DFT results

Formula & Symmetry & System & Method & Remark & Result & experimental value \\
\hline
HfGeS & P4/nmm, tetragonal & - & DFT-r2SCAN & - & E$_{form}$ -1.18 eV/atom & - \\
LiCa$_2$C$_3$H & P4/mbm, tetragonal & substitutional N on the C site, 4g site at (0.36, 0.86, 0), under growth conditions most favorable to the defect & r2SCAN with HSE06 band edges & further charges may be stable & formation energy in the +1 charge state with the Fermi level at the valence band maximum -0.57 eV; formation energy in the -1 charge state with the Fermi level at the valence band maximum 2.87 eV & - \\
CaMgSe$_2$ & R$\bar{3}$m, rhombohedral & - & DFT-r2SCAN & - & vibrational frequency with the highest IR intensity 183 1/cm; intensity of the strongest IR band 1005 km/mol; summed IR intensity ΣI_IR 1522 km/mol; maximum polar LO phonon wavenumber 303 1/cm & - \\
SnTa$_3$S$_6$ & P6$_3$/mcm, hexagonal & - & DFT-r2SCAN & - & rms displacement of Sn along c at 298 K 0.127 Å; square root of the mean-square displacement (MSD) of Sn along an axis normal to c at 298 K 0.114 Å; rms displacement of Ta along c at 298 K 0.072 Å; square root of the mean-square displacement (MSD) of Ta along an axis normal to c at 298 K 0.061 Å; rms displacement of S along c at 298 K 0.079 Å; square root of the mean-square displacement (MSD) of S along an axis normal to c at 298 K 0.073 Å & - \\
MgHfIn$_2$ & P4/mmm, tetragonal & - & DFT-r2SCAN & - & unscreened free-carrier plasma energy ħω_p 5.10 eV; minimum unscreened ħω_p over polarizations 5.01 eV; lowest plasmon energy 12.82 eV; solar absorptance at zero transmittance 43 %; visible light transmittance of a 10 nm film 18 %; spectral width of the hyperbolic regime 0.00 eV & - \\
C5H9N3 & P21/c & - & r2SCAN+rVV10 & - & Bader volume averaged over C sites 7.1 Å³; Bader volume averaged over H sites 5.5 Å³; Bader volume averaged over N sites 13.2 Å³ & - \\
Ni5V(PO4)6 & R3 & - & r2SCAN+U & - & shear modulus G 50.6 GPa; elastic modulus (E) 132 GPa; Poisson's coefficient ν 0.30; crystal density 3.60 g/cm³; bulk modulus (K) 110 GPa; universal anisotropy index (5G_V/G$_R$ + K$_V$/K$_R$ − 6) 0.09 & - \\
RbLiCuBr4 & P-1 & - & r2SCAN+rVV10 & - & distance between the nearest copper and bromine atoms 2.37 Å; distance between the nearest lithium and bromine atoms 2.56 Å; distance between the nearest rubidium and bromine atoms 3.48 Å & - \\
α-Mn$_2$O$_3$ & Pbca, orthorhombic & - & revPBE & - & Mn spin magnetic moment m$_s$ 3.22 μB & ordered moment = 4.2 μB (for Mn, 2 K, neutron powder diffraction) \\
Hf$_2$Se$_3$S & P$\bar{3}$m1, trigonal & at a temperature of 600 K & r2SCAN+rVV10 & - & frequency at which the normalised accumulated lattice thermal conductivity reaches 50% 31 1/cm; frequency at which the normalised accumulated lattice thermal conductivity reaches 90% 93 1/cm & - \\
MgHgSe$_2$ & Pmn2$_1$, orthorhombic & - & HSE06, on the structure from r2SCANh & - & HSE06 electronic dielectric constant 6.26 & - \\
RbBi(SCN)4 & P21212 & - & DFT-r2SCAN & - & root-mean-square displacement of sulfur atoms along a at 298 K 0.182 Å; rms displacement of S along the b axis at 298 K 0.169 Å; rms displacement of S along c at 298 K 0.174 Å & - \\
Sr$_2$IrGa$_6$ & P$\bar{3}$m1, trigonal & - & DFT-r2SCAN & - & spectral width of the hyperbolic regime 0.00 eV; absorptive part ε$_2$ of the interband dielectric function averaged from 800 to 2500 nm 51 & - \\
Pr$_2$Ni$_2$Sn & Immm, orthorhombic & - & DFT-r2SCAN & - & reflectance at a wavelength of 450 nm 48 %; reflectance at a wavelength of 550 nm 56 %; reflectance at a wavelength of 633 nm 57 %; reflectance at a wavelength of 650 nm 57 % & - \\
NiAgCu$_2$Al$_6$ & P3m1, trigonal & - & PET-OMat-S (machine-learned potential) & - & cell volume per atom 15.3 Å^3/atom & - \\
K2AcScTe4 & P2/m & - & r2SCAN+rVV10 & - & conduction-band density-of-states effective mass 1.3 m₀; effective DOS N$_c$ (T = 300 K) 3.7e+19 per cm³; energy separation between the two lowest conduction bands 0.08 eV; hole effective mass 0.60 m₀; m*$_{DOS}$,h 0.80 m₀; valence-band effective DOS at room temperature 1.8e+19 per cm³ & - \\
Mg$_4$AgSn & C2/c, monoclinic & - & DFT-r2SCAN & - & elastic modulus c$_{11}$ 72.3 GPa; elastic modulus c$_{12}$ 16.0 GPa; elastic modulus c$_{13}$ 39.7 GPa; elastic modulus c$_{22}$ 73.2 GPa; elastic modulus c$_{23}$ 39.8 GPa; elastic modulus c$_{33}$ 76.6 GPa & - \\
PbTe3 & P4/mmm & - & r2SCAN+rVV10, from the Fermi surface & - & mean plasma frequency 7.29 eV & - \\
Ca6SeS4 & C2/m & - & DFT-HSE06 & - & mean bond length at the S site for 6-fold coordination 2.854 Å; mean bond length at the Se site for 6-fold coordination 2.920 Å & - \\
MgMnPa$_2$O$_8$ & C2, monoclinic & - & DFT-r2SCAN & - & absolute value of eQV_zz/h at the manganese nucleus 8.86 MHz; position of the highest-frequency peak in the manganese NQR spectrum 2.35 MHz & - \\
Mg2IrGa3 & P63/mmc & - & DFT-r2SCAN & - & cell volume per atom 16.3 Å^3/atom & - \\
film of Ga (010) on V-terminated aluminium diboride-structured VB$_2$ (0001) & - & - & r2SCAN+rVV10 & - & work of separation 3.99 J/m2; contact angle θ 0 degrees; interlayer distance at the interface 2.01 Å & - \\
Y$_2$Se$_3$ & Fddd, orthorhombic & substitutional Mn on the Y site, 16g site at (0.12, 0.12, 0.04), under growth conditions most favorable to the defect & r2SCAN+rVV10 with HSE06 band edges & - & formation energy in the -1 charge state with the Fermi level at the valence band maximum 1.63 eV & - \\
Cs$_2$BeO$_2$ & P2$_1$/c, monoclinic & - & r2SCAN shifted to the HSE06 gap & - & long-wavelength limit of the optical refractive index n$_∞$ 1.73; high-frequency dielectric constant 3.01; real part of the complex refractive index at 589 nm 1.76; long-wavelength birefringence 0.057; birefringence value (Δn) at λ = 589 nm 0.068; Abbe coefficient 34 & - \\